| Formula | Symmetry | System | Method | Remark | Result | experiment |
|---|---|---|---|---|---|---|
| ordered YMg₀.₂₅Zn₀.₇₅ | Pmmm, No. 47 | (010) face, Y₂Zn₂ termination above Y₂MgZn and, on the other side, Y₂MgZn termination above Y₂Zn₂ | r²SCAN | - | avg. surface energy γ_s 1.06 J m⁻²; azimuthally averaged mean surface stress (tensile > 0) 0.9 N/m | - |
| Mg5PdPt4 | P4/mmm | - | r²SCAN | - | small-sphere absorption in water over the 400–700 nm range 19 μm²/μm³; small-sphere absorption in water over the 700–1350 nm range 4.3 μm²/μm³ | - |
| Bi₄Ca₃Ba₂ | P2₁/c, No. 14 | - | HSE06 + SOC | - | S (undoped, 300 K) 66 μV/K; S (undoped, 600 K) 157 μV/K; S (undoped, 900 K) 139 μV/K | - |
| SrRbCl₃ | Pnma, No. 62 | - | HSE | - | computed band gap 6.79 eV | - |
| RhF4 | Fdd2 | - | r²SCAN | - | site-averaged Rh spin moment (incl. induced contributions) 1 μB | - |
| Sc₅Sb₃N | P6₃/mcm, No. 193 | - | r²SCAN | - | elastic tensor component C11 155 GPa; elastic tensor component C12 62.3 GPa; elastic tensor component C13 44.2 GPa; elastic tensor component C33 169 GPa; elastic tensor component C44 49.5 GPa | - |
| Fe₂NdGe₂ | I4/mmm, No. 139 | - | r²SCAN | 4f levels left out | computed band gap 0.00 eV | - |
| Sn2SiGe2 | Cm | - | r²SCAN | - | DOS within ~0.2 eV of E_F 0.029 states/eV per atom | - |
| UCdCaF₈ | I4̄m2, No. 119 | - | r2SCAN+U | - | F 2p electron count per atom (filled states) 5.6; occupied F 2p band centre relative to the VBM -4.46 eV | - |
| RbGeBrF₂ | P2₁/m, No. 11 | - | r2SCAN+rVV10 | - | ΔE_hull 73 meV per atom; cohesive energy (E_coh) 3.79 eV/atom; ρ_calc 3.67 g/cc | - |
| beta-silicon triboride | - | - | r²SCAN | - | a-axis thermal pressure coefficient at 300 K 2.0 MPa/K; compressive thermal stress along b per unit temperature rise in a fixed cell at 300 K 1.7 MPa/K; thermal pressure coefficient along the c axis at 300 K 1.4 MPa/K | - |
| ferroelectric orthorhombic HfO₂(100) on Cu(100) | - | - | r2SCAN+rVV10 | an idealized interface; this method failed its lab check | frozen-ion inverse interfacial capacitance 0.1 m²/F; EOT increase with ions held fixed 0.0 Å | - |
| Ruddlesden-Popper Fe₂Sr₃O₆ | - | - | r2SCAN+U | - | G-modulus 60.2 GPa; elastic modulus 155 GPa; Poisson's coefficient ν 0.29; ρ_calc 5.14 g/cc; K 121 GPa; A_U 0.89 | - |
| Sc₆S₅ | C2/m, No. 12 | - | r2SCAN+rVV10 | - | elongation of the Wulff polyhedron 1; flatness of the equilibrium crystal shape 1; dominant facet family's share of the equilibrium crystal shape (ECS) area 67 %; area-weighted mean surface energy from the Wulff construction 0.875 J m⁻²; 5 nm particle formation energy -1.811 eV/atom; sphericity Ψ of the equilibrium particle shape 0.81 | - |
| cubic perovskite strontium metasilicate | - | - | r²SCAN | - | nearest-neighbour Si–O distance 1.83 Å; nearest-neighbour Sr–O distance 2.59 Å | - |
| calcium titanate | R3̄, No. 148 | - | PET-OMAD-S (machine-learned potential) | - | cell volume per atom 11.9 Å^3/atom | CaTiO3 (Pnma): volume = 11.17 Å³/atom (diffraction) |
| BaTe2 | I4/mcm | (101) surface, ending in Te over Ba | r2SCAN+rVV10 | - | isotropic surface stress f (tensile positive) 0.4 N/m | - |
| ordered Mg₁.₅Zn₀.₅CuSi | P3m1, No. 156 | - | GGA-PBEsol | - | DOS within ~0.2 eV of E_F 0.292 states/eV per atom | - |
| PdRhLa₂Ge₄ | Amm2, No. 38 | - | r²SCAN | - | Pd 4d electron count per atom (filled states) 9.2; DOS-weighted average of E − E_F over occupied Pd 4d states -3.88 eV; Ge 4s electron count per atom (filled states) 1.4; DOS-weighted average of E − E_F over occupied Ge 4s states -8.78 eV; Ge 4p electron count per atom (filled states) 2.7; DOS-weighted average of E − E_F over occupied Ge 4p states -2.98 eV | - |
| Ag2Ni2F7 | Fd-3m | - | r2SCAN+U | - | bulk elastic modulus 104 GPa | - |
| V₃IrO₉ | C2/c, No. 15 | C at the O position (C_O), site 8f at 0.1 0.39 0.91 | r2SCAN with HSE06 band edges | further charges may be stable | trap level E_t − E_v (2+/1+) 0.10 eV; trap depth E_c − E_t (2+/1+) 1.56 eV; trap level E_t − E_v (1+/0) 0.82 eV; trap depth E_c − E_t (1+/0) 0.84 eV | - |
| tetragonal Ru₂Ge₃ | - | - | r²SCAN | - | position of the strongest infrared absorption band 313 1/cm; IR intensity of the most intense mode 687 km/mol; summed IR intensity ΣI_IR 4485 km/mol; highest polar longitudinal optical phonon frequency 351 1/cm | - |
| HgKCsGe | Ama2, No. 40 | - | r2SCAN+rVV10 | - | computed band gap 0.59 eV | - |
| SnHgRb₂Br₆ | R3̄, No. 148 | - | r2SCAN+rVV10 | - | Rb 4p electron count per atom (filled states) 6.0; occupied Rb 4p band centre relative to the VBM -10.71 eV; Hg 5d electron count per atom (filled states) 10; occupied Hg 5d band centre relative to the VBM -6.71 eV; Sn 5s electron count per atom (filled states) 1.9; occupied Sn 5s band centre relative to the VBM -5.45 eV | - |
| ordered Cs₀.₂₅Rb₀.₂₅K₀.₅CdAs | C2/m, No. 12 | - | HSE | - | directionally averaged hole effective mass (harmonic mean) 0.082 mₑ; ΔE_mix vs. P3̄m1 RbKCd₂As₂ and P3̄m1 CsKCd₂As₂ 2.418 meV per atom | - |
| Be₈W₃Nb | P3m1, No. 156 | - | r²SCAN | - | reflectance at 450 nm 53 %; reflectance at 550 nm 56 %; reflectance at 633 nm 58 %; reflectance at 650 nm 58 % | - |
| CaCo₄Te₄O₁₂Cl₂ | C2/c, No. 15 | - | r2SCAN+U+rVV10 shifted to the HSE06 gap | - | refractive index at 589 nm in a direction 52° from the a axis 1.99; n at 589 nm along the indicatrix axis 17° from the crystallographic c axis 2.09; refractive index n along [010] at λ = 589 nm 2.11 | - |
| B₃As₂Sb | Imm2, No. 44 | - | r²SCAN | - | mean high-frequency relative permittivity 9.984; direction-averaged n(0) 3.160 | - |
| cadmium diarsenide | I4₁22, No. 98 | - | CAM-B3LYP | - | cell volume per atom 25.8 Å^3/atom | - |
| Zn2CoF6 | C2/c | - | r2SCAN+U | - | average net Bader charge per Zn atom 1.53 e; average net Bader charge per Co atom 1.56 e; average net Bader charge per F atom -0.77 e | - |
| Tl2RuCl2Br4 | C2/m | (001) surface, 11.6 Å film | r²SCAN | - | E_vac − E_CBM 5.72 eV | - |
| AgLa₂ | I4/mmm, No. 139 | - | r²SCAN | - | normalized volume derivative of the magnetic moment, (V/M)(dM/dV) 1.01; K 37.1 GPa | - |